crystal & symmetry & case & method & remark & result & experimental value \\
\hline
MgRu$_{2}$Si$_{2}$ & P4/mbm, tetragonal & - & r2SCAN & - & absorption cross section per unit volume of a small sphere in water from 400 to 700 nm 19 μm²/μm³; absorption cross section per unit volume of a small sphere in water from 700 to 1350 nm 7.5 μm²/μm³ & - \\
La$_{8}$RhAg$_{2}$ & C2/m, monoclinic & - & r2SCAN & - & elastic modulus c$_{44}$ 15.1 GPa; elastic modulus c$_{55}$ 7.4 GPa; elastic modulus c$_{66}$ 21.7 GPa; elastic modulus c$_{15}$ -6.0 GPa; elastic modulus c$_{25}$ -1.0 GPa; elastic modulus c$_{35}$ -3.8 GPa & - \\
Ba$_{2}$Bi$_{2}$O$_{7}$ & Imma, orthorhombic & - & r2SCAN + SOC & The undoped crystal's own electrons and holes change the coefficient by 10 μV/K or more up to 10¹⁸ per cm³ at 600 K and up to 10²⁰ at 900 K, and the second set's often at heavier doping and lower temperature too. Those values, of which some even have their sign reversed, hang on the gap, and on giving electrons and holes the same relaxation time. r2SCAN usually makes a gap too narrow. HSE06 gives these bands a gap of 1.47 eV & electrical conductivity per relaxation time σ/τ of the undoped material at 600 K 0.020 ×10¹⁸ per Ω m s; electrical conductivity per relaxation time σ/τ of the undoped material at 900 K 0.26 ×10¹⁸ per Ω m s & - \\
Ti8FeAg3 & P4/mmm & - & r2SCAN & - & electric field gradient (EFG) V$_{zz}$ at iron nuclei 1.06 ×10²¹ V/m²; EFG asymmetry (Fe) 0.00 & - \\
Ag$_{2}$Sn$_{3}$Se$_{4}$ & C2/m, monoclinic & - & r2SCAN+rVV10 & - & occupied Se 4p band centre relative to the VBM -3.10 eV & - \\
Ag$_{2}$CuIn & P4/mmm, tetragonal & - & r2SCAN & - & density of states within about 0.2 eV of the Fermi energy 0.276 states/eV per atom; mean Fermi velocity ⟨v$_{F}$⟩ 12.18 10⁵ m/s; VRH shear modulus G 26.09 GPa; Young's modulus E in the Hill approximation 71.94 GPa; elastic stiffness c11 119.7 GPa; elastic stiffness c12 106.8 GPa & - \\
Zr$_{3}$N$_{2}$ & R$\bar{3}$c, rhombohedral & - & r2SCAN & - & Fermi-level density of states 0.38 per eV per atom & - \\
Rb5PaO5 & C2/c & - & r2SCAN & - & electron occupation of the 4p subshell per rubidium atom 5.9; occupied Rb 4p band centre relative to the VBM -10.60 eV; electron occupation of the 6d subshell per protactinium atom 1.9; occupied Pa 6d band centre relative to the VBM -2.17 eV; electron occupation of the 5f subshell per protactinium atom 1.5; occupied Pa 5f band centre relative to the VBM -1.25 eV & - \\
ZrCoRhIn & F$\bar{4}$3m, cubic & - & r2SCAN & - & site magnetic moment (max.) 1.57 μB; J$_{s}$ 0.00 T; abs(P(E$_{F}$)) 0.00 %; energy of the lowest non-ferromagnetic order relative to the ferromagnetic state -61 meV per magnetic atom & - \\
Sr$_{6}$Ag$_{5}$Au & Cmmm, orthorhombic & - & r2SCAN & - & bare conduction-electron plasma energy E$_{p}$ 5.23 eV; minimum unscreened plasma energy over polarizations 5.16 eV; first (lowest) plasmon energy 9.84 eV; absorptance averaged over the solar spectrum in the opaque limit 39 %; visible light transmission (VLT) through a 10 nm film 42 %; width of the photon-energy range with hyperbolic dispersion 0.00 eV & - \\
BeSe & P-3m1 & - & LDA & - & computed energy gap 2.69 eV & BeSe (F-43m): band gap = 4.2 eV \\
Rb6BrCl5 & C2/m & - & r2SCAN+rVV10 shifted to the HSE06 gap & - & n(0) 1.56; high-frequency dielectric constant 2.42; real refractive index (589 nm) 1.57; birefringence Δn at long wavelengths 0.000; Δn at 589 nm 0.000; constringence 48 & - \\
Na$_{2}$Al$_{2}$Sb$_{3}$ & P2$_{1}$/c, monoclinic & - & r2SCAN+rVV10 & - & energy above hull (E$_{hull}$) 1 meV/atom; cohesive energy 2.98 eV/atom; density ρ 3.97 g/cc; E$_{form}$ (SOC) -0.386 eV/atom & - \\
wurtzite gallium nitride & - & $\mathrm{Cd_{Ga}}$ center & HSE06 & further charges may be stable & zero-phonon line for electron capture in charge state 0 2.63 eV; mean energy of the phonons coupled to electron capture by a center of charge 0 59 meV & - \\
SrMgGa & C2/m, monoclinic & - & r2SCAN & - & absorption cross section per unit volume of a small sphere in water from 400 to 700 nm 19 μm²/μm³; absorption cross section per unit volume of a small sphere in water from 700 to 1350 nm 5.5 μm²/μm³ & - \\
pyrite-type lead dioxide & - & - & LDA & - & mean atomic volume 12.6 A^3/atom & PbO2 (P42/mnm): volume = 13.87 Å³/atom (diffraction) \\
Ni$_{2}$CuAl$_{3}$ & P4/mmm, tetragonal & - & r2SCAN & - & electron occupation of the 3d subshell per nickel atom 9.0; E$_{F}$-referenced center of mass of the occupied Ni 3d partial DOS -2.48 eV; electron occupation of the 3d subshell per copper atom 9.7; E$_{F}$-referenced center of mass of the occupied Cu 3d partial DOS -4.30 eV; electron occupation of the 3p subshell per aluminum atom 2.5; E$_{F}$-referenced center of mass of the occupied Al 3p partial DOS -4.66 eV & - \\
Cu$_{4}$SnGeS$_{6}$ & Cm, monoclinic & - & optB86b-vdW & doubtful: it includes the strain energy of another functional's geometry & E$_{form}$ -0.43 eV/atom & - \\
K$_{4}$Nb$_{2}$Si$_{8}$O$_{23}$ & P$\bar{1}$, triclinic & - & HSE06 & - & computed energy gap 5.74 eV & - \\
titanium triselenide (TiSe$_{3}$) & P2$_{1}$/m, monoclinic & n-type conduction & HSE06 + SOC & - & thermopower at room temperature for a doping level of 1e+18 cm⁻³ -573 uV/K; thermopower at room temperature for a doping level of 1e+19 cm⁻³ -376 uV/K; thermopower at room temperature for a doping level of 1e+20 cm⁻³ -192 uV/K; thermopower at room temperature for a doping level of 1e+21 cm⁻³ -57 uV/K & - \\
Ba2PdAu3Ga4 & P-4m2 & neutral Ga vacancy (site 2 of 3), 30-atom cell & SOGGA11 & - & density of states within about 0.4 eV of the Fermi energy 0.563 states/eV per atom & - \\
ordered Ga$_{0.5}$Al$_{0.5}$Sb & P$\bar{4}$m2, tetragonal & $\mathrm{H_{i}}$ center, in the growth limit that most favours this defect & r2SCAN+rVV10 with HSE06 band edges & - & midgap formation energy 1.79 eV & - \\
C$_{26}$H$_{36}$N$_{4}$O$_{8}$Zn & P$\bar{1}$, triclinic & - & r2SCAN+rVV10 & - & average net Bader charge per N atom -1.21 e; average net Bader charge per H atom 0.19 e; average net Bader charge per Zn atom 1.39 e; average net Bader charge per C atom 0.26 e; average net Bader charge per O atom -1.27 e & - \\
Hf2Pd2AlSb & I-42d & Hf vacancy, in the growth that favours it most & r2SCAN with HSE06 band edges & further charges may be stable & midgap formation energy 3.69 eV & - \\